Compound; Space group; Case; Functional; Remark; Result; measured
ordered RbTe0.5S1.5; P21/c; -; r2SCAN+rVV10; -; "E_hull 11 meV per atom; atomization energy per atom 3.10 eV per atom; density 3.13 g/cm3; formation enthalpy with spin-orbit coupling -0.866 eV per atom"; -
monoclinic ZrO2; P21/c; Al on Zr's site next to C on O's site; hybrid DFT (HSE06); "the host may rearrange around Al_Zr–C_O(+5); Al_Zr–C_O(+5) may not be converged"; "(5+/3+) charge transition level above the VBM 2.25 eV; (5+/3+) charge transition level below the CBM 2.96 eV"; -
ordered Sb2S0.5Te2.5; Cm; 2D form, 2 layers; HLE17; doubtful; surface electron affinity 5.17 eV; -
NaLiS; P42/mmc; -; TPSS; -; conduction-band effective mass 0.33 mₑ; -
SrSnTeO6; P312; Al replacing Sn (AlSn); DD-RSH-CAM; further charges may be stable; "(0/-) charge transition level above the VBM 2.86 eV; (0/-) charge transition level below the CBM 3.78 eV"; -
C19H15BINO2; P-1; -; r2SCAN+rVV10; -; average volume per atom 10.4 Å³ per atom; -
Sc4IrCu2Al; R-3m; (01-12) surface, ending in Cu over Sc; DFT (r2SCAN); -; change in distance of the outermost Cu atoms from the slab midplane on relaxation -0.38 Å; -
SiP; P63/mmc; -; r2SCAN+rVV10; -; calculated bandgap 0.49 eV; SiP (Cmc21): band gap 1.71 eV
Hf2Ir6B; Fm-3m; -; LAK; -; electronic density of states near the Fermi level (within about 0.4 eV) 0.333 states/eV per atom; -
Y3CF3; R-3; -; hybrid DFT (HSE06); -; calculated bandgap 0.00 eV; -
ferroelectric orthorhombic hafnium(IV) oxide; -; pair made of Y replacing Hf and Y replacing Hf (YHf–YHf); hybrid DFT (HSE06); "the host may rearrange around Y_Hf–Y_Hf(+2); the host may rearrange around Y_Hf–Y_Hf(+1)"; "(2+/+) charge transition level above the VBM 0.44 eV; (2+/+) charge transition level below the CBM 5.64 eV"; -
two-layer pseudowollastonite (monocalcium silicate); C2/c; -; r2SCAN+rVV10; -; bulk elastic modulus 93 GPa; bulk modulus 76 GPa (single crystal, single-crystal XRD in diamond anvil cell to 13.6 GPa)
SrTe2; I4/mcm; -; r2SCAN + spin-orbit coupling; The undoped crystal's own electrons and holes change the coefficient by 10 μV/K or more up to 10¹⁸ per cm³ at 600 K and up to 10¹⁹ at 900 K, and the second set's often at heavier doping and lower temperature too. Those values, of which some even have their sign reversed, hang on the gap, and on giving electrons and holes the same relaxation time. r2SCAN usually makes a gap too narrow. HSE06 gives these bands a gap of 0.84 eV; "Seebeck coefficient at zero doping and 300 K with 1/τ(E) ∝ DOS(E) 728 μV/K; Seebeck coefficient at zero doping and 600 K with 1/τ(E) ∝ DOS(E) 397 μV/K; Seebeck coefficient at zero doping and 900 K with 1/τ(E) ∝ DOS(E) 273 μV/K"; -
RhSi; P21/c; -; DFT (r2SCAN); -; "N_4d(E_F) of Rh in states/(eV·Rh atom) 0.093; N_3p(E_F) of Si in states/(eV·Si atom) 0.036"; -
cubic Laves phase NdIr2; -; -; PBE0; -; lattice parameter along the a axis 7.624 Å; a = 7.605 Å (diffraction)
SrIn3Bi2; C2/m; -; r2SCAN+rVV10; -; average volume per atom 31.6 Å³ per atom; -
Nb3S4; P63/m; -; DFT (r2SCAN); -; RMS Fermi velocity v_F,rms 2.04 10⁵ m/s; -
Ta2Ru6B; Fm-3m; -; PBEsol with the coupling to phonons; -; electronic heat capacity coefficient γ_el 24.23 mJ/(mol K²); -
LaFeF6; Fm-3m; -; hybrid DFT (HSE06); -; largest magnitude of the magnetisation integrated over one Fe-centred atomic sphere 4.15 Bohr magnetons; -
ordered In0.5Al0.5Sb0.25As0.75; P-4m2; -; DFT (PBEsol); -; average volume per atom 26.8 Å³ per atom; -
Fr2NaMgF6; Fm-3m; -; DFT (r2SCAN); -; "m(Fr) 0.08 Bohr magnetons; m(F) 0.14 Bohr magnetons"; -
aluminium diboride; P6/mmm; dilute Nb replacing Al (NbAl); DFT (r2SCAN); with a chemical potential of 0.0 eV for the replaced atom; solution energy relative to the elemental solute -1.54 eV; -
Mg6NiSn; P42cm; -; DFT (r2SCAN); -; formation energy from the elements -0.12 eV per atom; -
Ti2ICl3; Pmn21; -; r2SCAN+U+rVV10; -; "effective electron mass in the b direction 4.0 mₑ; a-axis electron effective mass 5.5 mₑ"; -
CoAl6Ge2; P-62m; -; DFT (r2SCAN); -; phonon energy ħω below which 50% of the resistivity ρ(77 K) arises 13 meV; -
ordered Mg0.5Hg0.5SnP2; I-4; -; hybrid DFT (HSE06); -; "calculated lowest direct bandgap 1.29 eV; calculated fundamental gap including spin–orbit effects 1.26 eV"; -
Cs4CdTe3; P213; -; r2SCAN+rVV10; -; average volume per atom 48.3 Å³ per atom; -
F-43m CdTe(100)/P-4m2 CdZnTe2(001) [zincblende (100)] stack, fit 4; -; -; r2SCAN+rVV10; not checked against measurements; "hole barrier from CdTe into CdZnTe2 -0.13 eV; electron barrier from CdZnTe2 into CdTe -0.32 eV"; -
LaCoS3; Pnma; -; DFT (r2SCAN); -; conduction-band effective mass 1.30 mₑ; -
Ca5Al5Bi; P-6m2; -; DFT (r2SCAN); -; bulk elastic modulus 43 GPa; -
KS; Fm-3m; -; DFT (PBEsol); -; formation energy from the elements -0.26 eV per atom; K2S2 (P-62m): formation enthalpy -432.2 kJ/mol (298 K)
NH4Al(BH4)4; Fddd; -; r2SCAN+rVV10; -; "electron DOS effective mass 2.2 mₑ; N_C (300 K) 8.4e+19 per cm³; energy difference between the first and second conduction bands 0.00 eV; hole effective mass m_h* 4.1 mₑ; hole density-of-states effective mass 5.2 mₑ; effective valence band density of states (300 K) 3e+20 per cm³"; -